Computed values

[PBE] Os/Ru(0001), 85 °C, 100 Pa: energy of the most favorable exchange with the second layer = -0.23 eV, activation energy for O + H = 1.56 eV, Ea(OH + H) = 0.84 eV, log10(time to clean [s]) = 8.37
[isotropic Eliashberg theory in PBEsol] hexagonal Nb2CN (space group P63/mmc): isotropic Migdal–Eliashberg critical temperature = 6.8 K
[DFT (r2SCAN)] tetragonal SrAc2S4 (space group I-42d): V/N = 26.3 Å³ per atom
[PBEsol, from the optical spectrum] monoclinic Na3Cu4Se4 (space group P2/m), wavelength: 633, thickness: 10: plasma frequency of the Drude term = 2.41 eV
[r2SCAN+U] trigonal Ba2Ni2O5 (space group P3m1): maximum magnetic moment on an individual atom = 1.77 μ_B, saturation magnetization = 0.08 T, energy of the lowest non-ferromagnetic order relative to the ferromagnetic state = -133.4 meV per magnetic atom
[DFT (r2SCAN)] CsP2 (space group R-3m): ρ = 3.17 g/cm³, decomposition energy (negative if stable) = 79 meV/atom, cohesive energy Ec = 2.98 eV/atom, density of states at the Fermi energy = 0.36 per eV per atom
[r2SCAN+rVV10] trigonal SrCaMn4N4 (space group P-3m1): V/N = 13.1 Å³ per atom
[DFT (r2SCAN)] cubic YPd4In3 (space group Im-3m): V/N = 18.4 Å³ per atom
[r2SCAN+U] monoclinic Na3Co2O5 (space group P21/m): computed Eg^dir = 1.25 eV
[r2SCAN+rVV10] PrPt6B2 (space group P6/mmm): ρ = 14.82 g/cm³, decomposition energy (negative if stable) = -53 meV/atom, density of states at the Fermi energy = 0.31 per eV per atom
[DFT (r2SCAN)] trigonal Na3ZrN2 (space group P-3m1) (remark: the magnetic order is undecided): magnetic moment = 0.01 μB/atom
[DFT-PBE] (110) L12 Zr3Al surface: surface energy γ = 1.85 J/m^2
[AM05] trigonal RuNi2Si6 (space group P-3m1), +1.5% shear deformation between [11-20] and [1-100]: computed E_gap = 0.00 eV
[DFT-PBE] tetragonal LaAgSb2 (space group P4/nmm): magnetic moment = 0.00 μB/atom
[DFT (r2SCAN)] Cu4TiS4 (space group I-42m): ρ = 4.62 g/cm³, decomposition energy (negative if stable) = -51 meV/atom, cohesive energy Ec = 4.29 eV/atom
[r2SCAN+rVV10] orthorhombic Rb2AgAs (space group Cmcm): ρ = 4.58 g/cm³, cohesive energy Ec = 2.44 eV/atom
[DFT-PBEsol] SbAl3As4 (space group P-43m): computed E_gap = 0.00 eV
[hybrid DFT (HSE06)] chalcopyrite MgSiP2 (space group I-42d): computed Eg^dir = 1.99 eV, ρ = 2.28 g/cm³, decomposition energy (negative if stable) = -68 meV/atom [experimental value: band gap 2.34 eV (chalcopyrite, UV-vis-NIR transmittance), density 2.3 g/cm³ (chalcopyrite, 298 K, X-ray)]
[r2SCAN+rVV10] Ag2CdI4 (space group R3m), no spin: ΔHf = -0.40 eV/atom
[DFT-PBE] orthorhombic TiCl3 (space group Pnma): maximum magnetic moment on an individual atom = 0.82 μ_B, saturation magnetization = 0.11 T, absolute value of the spin polarization at EF = 100 %, energy of the lowest non-ferromagnetic order relative to the ferromagnetic state = 0.0 meV per magnetic atom
[r2SCAN+rVV10] monoclinic KNa5H4F2 (space group C2/m): computed E_gap = 3.85 eV
[DFT (r2SCAN)] tetragonal NaBiF4 (space group P4/mmm): ρ = 6.01 g/cm³, cohesive energy Ec = 3.89 eV/atom
[r2SCAN, for the best-conducting or the mean polarisation] rhombohedral Sr2MgAl3 (space group R-3m): lowest plasmon energy ħω_p (highest-conductivity or averaged polarization) = 11.76 eV
[DD-r2SCANH with spin-orbit coupling] tetragonal RbIBr2 (space group I4/mcm): computed E_gap = 2.96 eV
[DFT (r2SCAN)] Ba5Ga5Pb (space group P-6m2): ρ = 5.98 g/cm³, decomposition energy (negative if stable) = 9 meV/atom, cohesive energy Ec = 3.07 eV/atom, density of states at the Fermi energy = 0.35 per eV per atom
[r2SCAN+U] orthorhombic BaMnIrO6 (space group Ima2): ρ = 6.58 g/cm³, density of states at the Fermi energy = 0.31 per eV per atom
[vdW-DF2] TiS2, sheet, double layer, interlayer rotation 180°, S at the Ti top site: bilayer binding energy = 0.335 J/m^2
[DFT-PBE] B2 NdTl (remark: 4f levels left out): computed E_gap = 0.00 eV
[DFT (r2SCAN)] Y2RuSi2 (space group C2/m): current spin polarization (I_maj − I_min)/(I_maj + I_min) = 26 %, minimum plasma frequency over all directions = 1.76 eV, ħω_p (largest principal component) = 2.34 eV, resistivity × mean free path (ρλ) = 30.9 10⁻¹⁶ Ω m², resistivity–mean free path product along the most favorable axis = 25.4 10⁻¹⁶ Ω m², ρλ figure of merit along the least favorable axis = 43.3 10⁻¹⁶ Ω m²
[DFT-PBEsol] tetragonal Cu2HgI4 (space group P-42m): min. optical phonon freq. at Γ (imag. as negative) = 35.52 cm⁻¹
[DFT-PBEsol] fluorite-type AuIn2, +1% uniaxial strain parallel to [001]: N(E) within ~0.2 eV of EF = 0.343 states/eV per atom, mean magnitude of the group velocity on the Fermi surface = 11.53 10⁵ m/s, directionally averaged bare plasma frequency = 7.371 eV, ab-plane unscreened plasma frequency = 7.329 eV, Drude plasma energy ħω_p along the c axis = 7.455 eV, orientationally averaged ρλ figure of merit = 11.21 10⁻¹⁶ Ω m²
[DFT (LDA)] L12 ScAl3 (space group Pm-3m), at 10 GPa: min. optical phonon freq. at Γ (imag. as negative) = 281.0 cm⁻¹